Calculated properties

1. InGa3As4 (space group Pm): hybrid DFT (HSE06) calculated band gap 0.76 eV [lab value: In0.25Ga0.75As (alloy, F-43m): band gap = 1.18 eV (film, strained on GaAs, optical measurement)]
2. sulvanite Cu3VS4 (space group P-43m): revTPSS calculated band gap 1.11 eV [lab value: band gap = 1.55 eV (powder, optical spectroscopy)]
3. Ra8ZrTi7O24 (space group I4mm): hybrid DFT (HSE06) calculated band gap 3.32 eV
4. FeOCl (space group P2/c, no. 13): B1WC (remark: doubtful) calculated band gap 2.23 eV [lab value: FeOCl (Pmmn): band gap = 1.9 eV]
5. Mg$_2$TaO$_3$ (space group P$\bar{3}$m1, no. 164): DFT-PBEsol calculated band gap 0.00 eV
6. Ba$_2$AuCu (space group R3m, no. 160), -2.4% uniaxial strain along [1-100]: HSEsol calculated band gap 0.00 eV
7. MgZnSiO$_4$ (space group R3, no. 146): hybrid DFT (HSE06) calculated band gap 5.47 eV
8. HgReO$_4$Cl (space group C2/m, no. 12): hybrid DFT (HSE06) calculated band gap 4.27 eV